Computed values

PBEsol+DMFT gives the (010) surface of YRuSi in Pnma (4.3 Å film) an electronic specific heat coefficient C_el/T of 4.551 mJ/(mol K²). r2SCAN predicts that SrNi4Ge6 in No. 121 has a hull distance of 122 meV atom⁻¹, a cohesive energy per atom of 4.20 eV atom⁻¹, a total DOS at the Fermi energy of 0.47 per eV per atom, an unenhanced Sommerfeld coefficient γ of 12.1 mJ/(mol K²) and a ρ_calc of 7.10 g/cm³. PET-OMAD-S (machine-learned potential) gives rocksalt ZnO in No. 225 a direction-averaged CLTE at 300 K of 18.04 10⁻⁶/K, a Grüneisen parameter at 300 K of 2.597, an isobaric heat capacity at 300 K of 45.04 J/(mol K) and a third-law entropy at 298.15 K of 48.32 J/(mol K). As measured, ZnO (Fm-3m) has a linear thermal expansion coefficient of 15.9 10⁻⁶/K (nanostructure, 298 K, X-ray powder diffraction). As measured, ZnO (P63mc) has a Grüneisen parameter of 0.81 and a standard entropy of 43.64 J/(mol K) (single crystal, 298.15 K, calorimetry). As measured, ZnO (hexagonal, P63mc) has a heat capacity of 40.2 J/(mol K) (single crystal). r2SCAN gives MoPd in No. 51 a lowest optical phonon frequency at Γ (imaginary shown as negative) of 93.90 1/cm, a direction-averaged CLTE at 300 K of 8.171 10⁻⁶/K, a Grüneisen parameter at 300 K of 2.278, an isobaric heat capacity at 300 K of 49.00 J/(mol K) and a third-law entropy at 298.15 K of 64.98 J/(mol K). PBEsol+DMFT gives MoCo5 in No. 65 an electronic specific heat coefficient C_el/T of 49.800 mJ/(mol K²). PBEsol predicts that HfPbO4 in No. 47 has a lowest optical phonon frequency at Γ (imaginary shown as negative) of 45.31 1/cm, a direction-averaged CLTE at 300 K of 2.115 10⁻⁶/K, a Grüneisen parameter at 300 K of 0.445, an isobaric heat capacity at 300 K of 119.52 J/(mol K) and a third-law entropy at 298.15 K of 139.68 J/(mol K). r2SCAN gives PdCu2 in I4/mmm a hull distance of 14 meV atom⁻¹, a cohesive energy per atom of 4.06 eV atom⁻¹, a total DOS at the Fermi energy of 0.26 per eV per atom, an unenhanced Sommerfeld coefficient γ of 1.83 mJ/(mol K²) and a ρ_calc of 10.24 g/cm³. r2SCAN gives Mg3HfPt12 in No. 123 a hull distance of 5 meV atom⁻¹, a cohesive energy per atom of 5.75 eV atom⁻¹, a total DOS at the Fermi energy of 0.76 per eV per atom, an unenhanced Sommerfeld coefficient γ of 28.8 mJ/(mol K²), a ρ_calc of 17.49 g/cm³ and a formation energy with SOC of -0.738 eV atom⁻¹. r2SCAN predicts that ZrIn5 in No. 8 has a hull distance of 119 meV atom⁻¹, a cohesive energy per atom of 3.07 eV atom⁻¹, a total DOS at the Fermi energy of 0.48 per eV per atom, an unenhanced Sommerfeld coefficient γ of 6.84 mJ/(mol K²) and a ρ_calc of 7.62 g/cm³. r2SCAN predicts that PbCr4S8 in C2/m has a hull distance of 45 meV atom⁻¹, a cohesive energy per atom of 3.97 eV atom⁻¹, a total DOS at the Fermi energy of 0.26 per eV per atom, an unenhanced Sommerfeld coefficient γ of 7.9 mJ/(mol K²), a ρ_calc of 3.97 g/cm³ and a formation energy with SOC of -0.841 eV atom⁻¹. PBEsol+DMFT predicts that Pt2PdSi2 in P4/mbm has an electronic specific heat coefficient C_el/T of 1.580 mJ/(mol K²). r2SCAN gives LuNi4As2 in No. 136 a hull distance of 0.0 meV atom⁻¹, a cohesive energy per atom of 4.72 eV atom⁻¹, a total DOS at the Fermi energy of 0.64 per eV per atom, an unenhanced Sommerfeld coefficient γ of 10.50 mJ/(mol K²) and a ρ_calc of 9.81 g/cm³. r2SCAN predicts that LaPtZn2Ga in Imm2 has a hull distance of 52 meV atom⁻¹, a cohesive energy per atom of 3.79 eV atom⁻¹, a total DOS at the Fermi energy of 0.64 per eV per atom, an unenhanced Sommerfeld coefficient γ of 7.55 mJ/(mol K²), a ρ_calc of 9.07 g/cm³ and a formation energy with SOC of -0.707 eV atom⁻¹. PBEsol+DMFT gives MgV2Se4 in C2/m an electronic specific heat coefficient C_el/T of 30.996 mJ/(mol K²). r2SCAN+rVV10 predicts that PdCr2Ta4Se12 in No. 12 has a hull distance of 61 meV atom⁻¹, a cohesive energy per atom of 4.89 eV atom⁻¹, a total DOS at the Fermi energy of 0.25 per eV per atom, an unenhanced Sommerfeld coefficient γ of 11.2 mJ/(mol K²), a ρ_calc of 7.40 g/cm³ and a formation energy with SOC of -0.800 eV atom⁻¹. PBEsol+DMFT gives RuLiZn2 in Fm-3m an electronic specific heat coefficient C_el/T of 4.540 mJ/(mol K²).